Computed values

r2SCAN+rVV10 gives FeSbS (P21/c) an E$_{f}$ of -0.29 eV/atom.
r²SCAN predicts that AgAs$_{2}$Tb (Pnma) has a minimum As–As interatomic distance of 2.58 Å, a NN Ag–As separation of 2.77 Å and a NN Tb–As separation of 2.95 Å.
the study of adsorption in HSE06+D4 (starting from r2SCAN's structures) predicts that a F$_{4}$FeK(010) slab (Cmcm) has a HSE06-D4 adsorption energy of CO of -0.23 eV.
PET-OMAD-S (machine-learned potential) gives Ag$_{3}$O$_{4}$P (P$\bar{3}$m1) a minimum optical phonon frequency ω$_{min}$ at the Γ point (imaginary modes negative) of 48.00 cm-1.
mBEEF predicts that FeNbO$_{4}$ (Cmmm) (remark: not the ground state) has a volume of 11.2 Å³/atom. As measured, FeNbO4 (P2/c) has a volume of 10.82 Å³/atom (diffraction).
r²SCAN gives C$_{3}$La$_{3}$W (Cmcm) a real permittivity ε′ at 633 nm of 8.7 and an imaginary permittivity ε″ at 633 nm of 14.
r²SCAN gives B$_{7}$Na$_{3}$O$_{12}$ (P$\bar{1}$) an E$_{f}$ of -2.55 eV/atom.
r2SCAN+rVV10 predicts that ZnTe (110)/NbRuSb (110), coincidence cell 2 has a work of separation W$_{sep}$ of 1.33 J/m2, a closest atomic contact across the interface of 2.47 Å and an interfacial dipole of 0.282 eV.
r2SCAN+rVV10 gives GaI$_{2}$Rb (R$\bar{3}$m) an E_above_hull of 130 meV atom⁻¹, a cohesive energy per atom of 2.65 eV/atom, a D$_{calc}$ of 4.09 g/cm³ and a ΔE$_{f}$ with SOC of -0.949 eV/atom.
EAM (force field) predicts that Co$_{3}$Zr (Pm$\bar{3}$m) has an aggregate compressional wave velocity V$_{P}$ of 5.553 km/s, a polycrystalline shear wave velocity of 2.804 km/s and a Θ$_{D}$ (elastic) of 394.3 K.
r²SCAN predicts that Ga$_{4}$Y$_{2}$Zr$_{3}$ (P2$_{1}$/c) has a local magnetic moment on Y of 0.08 μB.
r²SCAN predicts that BaCoN3 (C2/m) (at 300 K) has a frequency at 50% cumulative lattice thermal conductivity for 100 nm grains of 39 cm-1 and a frequency at 90% cumulative lattice thermal conductivity for 100 nm grains of 94 cm-1.
r2SCAN+U shifted to the HSE06 gap predicts that CoO$_{3}$Sr (Pna2$_{1}$) has a direct optical absorption onset E$_{onset}$ at 1 μm⁻¹ of 3.09 eV, a calculated E$_{onset}$ − E$_{g}$ of 0.17 eV, a direct optical absorption onset E$_{onset}$ at 10 μm⁻¹ of 3.14 eV, an α$_{dir}$(589 nm) of 0.00 per μm and an ideal PCE at 0.5 μm absorber thickness (direct transitions only) of 3.5 %.
r²SCAN gives AlSr$_{3}$ (P4/mmm) a NN Sr–Al separation of 3.44 Å and a minimum Sr–Sr interatomic distance of 3.79 Å.
r2SCAN+rVV10 gives a Ru (0001) coating on Mo-ended cubic perovskite-structured SrMoO$_{3}$ (001) a work of separation W$_{sep}$ of 3.00 J/m2, a W$_{ad}$ (capped at 2γ_metal) of 3.00 J/m2, a contact angle of 94 ° and an interfacial spacing d of 2.12 Å.
HSE predicts that MoTa$_{2}$Zr (P4/mmm) has a volume of 18.6 Å³/atom.
r2SCAN+rVV10 gives LuPd (100)/CaSb$_{2}$O$_{6}$ (10$\bar{1}$2) (remark: this method failed a lab check: work of separation) a work of separation W$_{sep}$ of 5.13 J/m2.
GGA-PBEsol predicts that NiRe2O8 (P-3m1) has a total magnetic moment per atom of 0.18 μB/atom.
r²SCAN gives Bi$_{2}$Pd$_{3}$Sb$_{2}$ (C2/m) a plasma frequency of 4.93 eV, an rms band velocity at the Fermi level of 7.02 ×10⁵ m/s, a ρ$_{0}$ × λ of 15.2 ×10⁻¹⁶ Ω m², a lowest plasma frequency ω$_{p}$ of 4.56 eV, a largest principal value of ω$_{p}$ of 5.19 eV and a resistivity–mean free path product along the best axis of 13.4 ×10⁻¹⁶ Ω m².
r²SCAN predicts that ScTiNi4Al2 (P4/mmm) has a bulk modulus B$_{0}$ of 159 GPa.
r²SCAN gives KPbIrH6 (P3m1) a lattice parameter a of 5.105 Å and a lattice parameter c of 5.273 Å.
HSE predicts that Cl$_{8}$Co$_{2}$Rh (C2/m) has a maximum absolute site-projected moment within Co spheres of 2.66 μB and a maximum absolute site-projected moment within Rh spheres of 0.53 μB.
r2SCAN+rVV10 with HSE06 band edges predicts that a film of CaO (100) on SrSe (100) has a valence band offset (CaO relative to SrSe) of -1.15 eV and a conduction band offset (CaO relative to SrSe) of 1.23 eV.
r2SCAN with HSE06 band edges gives Ti on Ta's site in Li4Ta3NbO12 (R3) (site 3a at 0 0 0.89, in the growth that favours it most) a formation energy in the -1 charge state with the Fermi level at the valence band maximum of 2.93 eV.
DFT-LDA gives Ca6Mg2CN (P4/mmm) (2 + 2 superlattice) (remark: doubtful: it includes the strain energy of another functional's geometry) an E$_{f}$ of -0.30 eV/atom.
r²SCAN predicts that Bi$_{2}$La$_{2}$O$_{12}$Ti$_{3}$ (Fmm2) has a powder d$_{eff}$ of 2.26 pm/V, a max. d$_{SHG}$ (all polarizations parallel) of 3.80 pm/V and a Miller coefficient of 0.021 pm/V.
r2SCAN+rVV10 gives C$_{8}$H$_{12}$Br$_{2}$N$_{5}$ORe (P$\bar{1}$) an energy separation ΔE to the next valence band of 0.14 eV.
r²SCAN predicts that Ba$_{4}$O$_{12}$PbZr$_{3}$ (Im$\bar{3}$m) (+1.6% uniaxial deformation along [111], cell otherwise fixed) has a strain-induced change in total energy of 3.127 meV atom⁻¹ and a σ (uniaxial, tension positive) of 4.096 GPa.
r²SCAN predicts that F$_{2}$OSn (P2$_{1}$) has an elastic modulus c$_{44}$ of 39.4 GPa, an elastic modulus c$_{55}$ of 38.3 GPa, an elastic modulus c$_{66}$ of 71.5 GPa, an elastic modulus c$_{15}$ of 15.6 GPa, an elastic modulus c$_{25}$ of 18.5 GPa and an elastic modulus c$_{35}$ of 24.7 GPa.
r²SCAN gives Ba$_{2}$CaCu$_{2}$HgO$_{6}$ (Hg1212) (evaluated at temperature T = 300 K) a lattice contribution to the thermal conductivity of 3.4 W/(m K), a κ$_{L}$ (isotopically pure) of 3.4 W/(m K), a lattice thermal conductivity at a grain size of 100 nm of 2.6 W/(m K), a phonon thermal diffusivity of 1.5 mm²/s, a constant-volume heat capacity of 2.23 MJ/(m³ K) and a heat-capacity-weighted mean anharmonic linewidth relative to frequency (%) of 3.5.
r2SCAN+rVV10 predicts that CsCl-type BrCs (evaluated at temperature T = 300 K) has a median free path of the heat carriers of 10 nm, a v$_{median}$ of heat-carrying phonons of 1.5 km/s and a median heat-carrier lifetime of 7.4 ps.
GFN1-xTB (tight binding) predicts that Al$_{8}$As$_{3}$P$_{4}$Sb (P3m1) has a minimum optical phonon frequency ω$_{min}$ at the Γ point (imaginary modes negative) of 12.54 cm-1.